formula & symmetry & case & theory & remark & result & measured \\
\hline
InGaN2 & R3m & at 4 GPa & PBEsol & - & calculated band gap 0.3 eV & In0.5Ga0.5N (alloy, wurtzite, P63mc): band gap 1.75 eV (film, 295 K, optical absorption) \\
CuMgSr & C2/m & - & r2SCAN & - & hyperbolic bandwidth 0.00 eV; mean interband ε″ (800–2500 nm) 34 & - \\
CaThNb2O8 & C2 & - & r2SCAN & - & magnetic moment 0.0 μB per atom & - \\
cubic VIr$_3$(100)/tetragonal Ba$_3$TiS$_5$(001) & - & - & r²SCAN+rVV10 & this method failed a lab check: work of separation & interface separation energy 1.66 J/m^2 & - \\